{"compound": "LiSrCuF6", "space_group": "P312", "method": "PBEsol+DMFT", "maximum long-time d-shell magnetic moment in the paramagnetic phase [Bohr magnetons]": 1.790, "maximum equal-time d-shell moment [Bohr magnetons]": 1.839}
{"compound": "Li2RuBr6", "space_group": "P-31m", "system": "two-dimensional crystal, layer count 2", "method": "r2SCAN+D3(BJ)-ATM", "spin polarization near the Fermi level [%]": -100, "largest single-site spin moment (m_max) [Bohr magnetons]": 1.453}
{"compound": "Ta2NiIr", "space_group": "P4/mmm", "method": "r2SCAN", "formation energy from the elements [eV atom⁻¹]": -0.42}
{"compound": "Ti4CN", "space_group": "P21/c", "method": "r2SCAN", "superconducting gap Δ [meV]": 0.026, "superconducting London penetration depth [nm]": 65, "coherence length ξ [nm]": 2000, "Sommerfeld constant γ including the electron-phonon factor (1 + λ) [mJ/(K² mol of formula units)]": 10, "N_↑(E_F) + N_↓(E_F) [per eV per atom]": 0.53, "ħΩ_p [eV]": 3.5}
{"compound": "Ag2HgSiSe2S2", "space_group": "Fmm2", "system": "hole-type charge carriers", "method": "HSE06 with spin–orbit coupling", "thermoelectric power at 300 K and a carrier density of 1e+18 cm⁻³ [uV/K]": 530, "thermoelectric power at 300 K and a carrier density of 1e+19 cm⁻³ [uV/K]": 334, "thermoelectric power at 300 K and a carrier density of 1e+20 cm⁻³ [uV/K]": 159, "thermoelectric power at 300 K and a carrier density of 1e+21 cm⁻³ [uV/K]": 47}
{"compound": "BaAgAl", "space_group": "P21/c", "method": "r2SCAN", "L*": 78, "CIE 1976 a* coordinate": -3, "b* coordinate in CIELAB colour space": 9, "chroma C*": 9}
{"compound": "SrAu2P", "space_group": "I-4m2", "method": "r2SCAN", "N_4d(E_F) of Sr in states/(eV·Sr atom)": 0.54, "N_5d(E_F) of Au in states/(eV·Au atom)": 0.12, "N_3p(E_F) of P in states/(eV·P atom)": 0.49}
{"compound": "RbKVSeS2", "space_group": "C2/m", "method": "r2SCAN+rVV10", "distance to the convex hull [meV atom⁻¹]": 3, "E_coh per atom [eV atom⁻¹]": 3.94, "ρ [g cm⁻³]": 3.01}
{"compound": "HgGa4As4S", "space_group": "R3m", "system": "(11-20) surface, ending in HgGa4As4S over HgGa4As4S", "method": "r2SCAN", "mean in-plane tensile surface stress [N/m]": 0.5}
{"compound": "Ba3BN3", "space_group": "Cmcm", "system": "temperature: 900, bands: hse06, doping: 19", "method": "r2SCAN's bands fitted to HSE06's (with spin-orbit coupling)", "band gap E_g used in the calculation (HSE06 including spin–orbit interaction, overlap counted as negative) [eV]": 1.79}
{"compound": "L21 Co2ZrSn", "method": "r2SCAN", "magnetic moment per atom [μB per atom]": 0.50, "expt.": "saturation moment per atom 0.41 μB"}
{"compound": "Bi4MgS7", "space_group": "Cm", "method": "r2SCAN+rVV10", "average volume of bismuth atoms by Bader partitioning [Å3]": 22.4, "average volume of magnesium atoms by Bader partitioning [Å3]": 5.9, "average volume of sulfur atoms by Bader partitioning [Å3]": 28.5}